Computed values

PBEsol gives Al3N2P (Imm2) a ΔHf of -1.01 eV atom⁻¹.
r2SCAN predicts that hafnium zinc carbide (Hf4ZnC3) (P6_3/mmc) has a DOS(EF) (with SOC) of 0.21 per eV per atom and a cohesive energy including spin-orbit coupling of 6.92 eV atom⁻¹.
r²SCAN with spin–orbit coupling predicts that AlTaS4 (P2/m) (remark: The undoped crystal's own electrons and holes change the coefficient by 10 μV/K or more up to 10¹⁸ per cm³ at 300 K, up to 10²⁰ at 600 K and up to 10²⁰ at 900 K, and the second set's often at heavier doping and lower temperature too. Those values, of which some even have their sign reversed, hang on the gap, and on giving electrons and holes the same relaxation time. r2SCAN usually makes a gap too narrow. HSE06 gives these bands a gap of 0.55 eV) has a Seebeck coefficient S (undoped, DOS scattering, 300 K) of -190 μV K⁻¹, a Seebeck coefficient S (undoped, DOS scattering, 600 K) of -148 μV K⁻¹ and a Seebeck coefficient S (undoped, DOS scattering, 900 K) of -139 μV K⁻¹.
r²SCAN+rVV10 predicts that Sr3Si2As4 (C2/c) (at 600 K) has a phonon thermal conductivity in the a direction inside one 100 nm grain of 1.6 W/mK, an intragranular κ_lat along the b axis (grain size 100 nm) of 1.3 W/mK and a lattice thermal conductivity along the c axis within a single 100 nm grain of 1.4 W/mK.
r2SCAN gives a neutral Cu vacancy in Cu2CdSnS3Se (Cm) (32-atom cell, from the pure elements) a formation energy of 0.75 eV.
r2SCAN predicts that Ti3GeN (Cmcm) has a lattice parameter along the a axis of 3.170 Å, a unit-cell edge length b of 10.45 Å, a c-axis length of 8.068 Å, a volumetric mass density of 5.724 g/cm^3, an average nearest-neighbour interatomic distance of 2.194 Å and a mean separation ⟨d⟩ between germanium and its 8 closest neighbors of 2.642 Å.
r²SCAN+rVV10 gives TaN (10-10) (P-62m)/spinel ZnCr2O4 (111) a shortest interatomic distance across the interface of 1.89 Å.
r2SCAN gives dicalcium silicate (Imma) a net magnetization of 0.00 μB per atom.
BLYP gives a 2D sheet of Zr3TiS4Se4 (remark: doubtful: it includes the strain energy of another functional's geometry) a mixing enthalpy ΔH_mix with respect to TiSSe and ZrSSe in the same 2D structure of 9.887 meV atom⁻¹.
PBEsol gives the (100) facet of barium zinc titanium selenide (BaZnTiSe4) (P4/nbm) (thickness t = 12.2 Å) a calculated lowest direct bandgap of 1.838 eV.
HSE06 predicts that the BaGeS3(100) surface (P2_1/c) (terminated by S over Ba, from the bulk band edges) has a VBM depth below vacuum of 6.06 eV.
r²SCAN+U gives CrSnO(BO3) (Pnma) an average Bader volume of Cr of 7.7 Å3, an average Bader volume of Sn of 22.6 Å3, an average Bader volume of B of 1.6 Å3 and an average Bader volume of O of 13.0 Å3.
r²SCAN with HSE06's shift gives amorphous ZrO2-TiO2-SrO-SiO2 (28 mol% TiO2, 23 mol% SrO and 20 mol% SiO2, balance ZrO2) (remark: a learned potential made the glass) a calculated Tauc band gap of 4.680 eV and an index of refraction at 633 nm of 1.962.
r2SCAN predicts that barium zirconium nitride (Ba5Zr2N6) (C2/c) has a valence-band hole effective mass at an angle of 2° to the reciprocal axis a* of 5.1 mₑ, a hole effective mass along [010] of 7.1 mₑ and a hole eff. mass (2° from c) of 20 mₑ.
r²SCAN+U predicts that Pb2CoTeO6 (P-1) has a density of states effective mass for electrons of 0.64 mₑ, a conduction band effective density of states Nc at room temperature of 1.3e+19 cm^-3, a separation between the lowest conduction band and the next one of the same spin of 0.68 eV, a hole mass of 3.2 mₑ, a valence band DOS mass of 6.8 mₑ and a valence-band effective DOS at room temperature of 4.4e+20 cm^-3.
r²SCAN+rVV10 shifted to the HSE06 gap gives C12H10Cl2N2Zn (P-1) a n(0) of 1.92, an ε_inf of 3.67, an index of refraction at 589 nm of 2.04, a long-wavelength Δn of 0.198, a refractive-index anisotropy at 589 nm of 0.291 and a constringence of 8.1.
r²SCAN+U gives lithium vanadium oxide (LiV2O4) (Imma) a V/N of 10.2 Å^3/atom. Measurements on LiV2O4 (Fd-3m) find a volume of 10.00 Å³/atom (295 K, diffraction).
r2SCAN gives Y2Pd2Zn3 (C2/m) a bulk modulus B of 95 GPa.
HSE06 gives the (S_Ge + S_Ge) complex in germanium (remark: shallow levels aren't counted) an equilibrium charge state over the whole gap of 2 e.
r2SCAN predicts that HfPd9Ag2 (P4/mmm) has a DOS(EF) (with SOC) of 0.72 per eV per atom.
r²SCAN+rVV10 predicts that CuS2O5 (C2/c) has a density of states effective mass for electrons of 11 mₑ, a conduction band effective density of states Nc at room temperature of 9e+20 cm^-3, a separation between the lowest conduction band and the next one of the same spin of 0.00 eV, a hole mass of 2.7 mₑ, a valence band DOS mass of 5.6 mₑ and a valence-band effective DOS at room temperature of 3.3e+20 cm^-3.
r2SCAN predicts that Ca2Pt4Ga3Bi intermetallic (P-4m2) has an interband contribution to ε2 at 3 eV of 7.7 and an interband contribution to ε2 at 5 eV of 7.4.
r2SCAN predicts that CuZn2O3 (Pm) has a ΔHf of -1.29 eV atom⁻¹.
r²SCAN with HSE06 band edges predicts that the point defect Cr_La in La4SiO8 (Pnma) (4c lattice site at (0.01, 0.25, 0.01) in reduced coordinates) has a zero-phonon line energy E_ZPL for capture of an electron by the defect with charge +1 of 2.95 eV, a relaxation energy for electron capture in charge state +1 of 1.53 eV, a mean phonon energy ħω for electron capture at q = +1 of 66 meV, a lower bound on the electron–phonon coupling strength (Huang–Rhys S) for electron capture at defect charge +1 of 23.4, a classical nonradiative multiphonon (NMP) barrier for electron capture in charge state +1 of 0.33 eV and a peak emission energy Eem for electron capture at charge +1 (if radiative) of 1.42 eV.
r2SCAN predicts that yttrium silver gallium silicide (YAg2GaSi) (Cmcm) (remark: doubtful: two programs disagree under PBEsol) has a formation energy referenced to the I4/mmm phases of YAg2Si2 and YAg2Ga2 of -6.862 meV atom⁻¹.
r2SCAN gives indium tin oxide (In4Sn3O12) (P-1) a calculated SOC-corrected minimum direct gap of 1.83 eV. Measurements on In4Sn3O12 (R-3) find an optical gap of 3.5 eV (rough estimate from transmission spectrum, degenerate n-type sputtered film, optical transmission).
r²SCAN, against HSE06's band edges gives the point defect Na_i in YGG (yttrium gallium garnet) a donor depth below Ec of 0.82 eV and a trap depth of the deepest defect level, relative to the nearest band edge of 0.82 eV.
AM05 predicts that PuGaSn intermetallic (P6/mmm) has a density of states within about 0.2 eV of the Fermi energy of 2.067 states/eV per atom, an electron spin polarization in an energy window around EF of 76.22 % and a maximum spin magnetic moment on a single atom of 5.304 Bohr magnetons.
r²SCAN+U predicts that lanthanum chromite (Pm-3m) has an electron effective mass m* of 0.65 mₑ.
r²SCAN+rVV10 predicts that yttrium selenide (Y2Se) (P-3m1) has a shear modulus of 38.5 GPa, a Young's modulus of 95.9 GPa, a Poisson's ratio of 0.24, a volumetric mass density of 5.13 g/cm^3, a bulk modulus of elasticity of 62.2 GPa and an elastic anisotropy (universal index) of 0.98.
r2SCAN predicts that YScRhCu intermetallic (F-43m) has a plasma frequency of 5.43 eV, an RMS Fermi velocity of 5.75 ×10⁵ m/s and a figure of merit ρ0λ of 9.91 ×10⁻¹⁶ Ω m².
r²SCAN+rVV10 shifted to the HSE06 gap predicts that Rb5SbO4Cl2 (Amm2) has a n(0) of 1.62, an ε_inf of 2.62, an index of refraction at 589 nm of 1.64, a long-wavelength Δn of 0.006, a refractive-index anisotropy at 589 nm of 0.007 and a constringence of 40.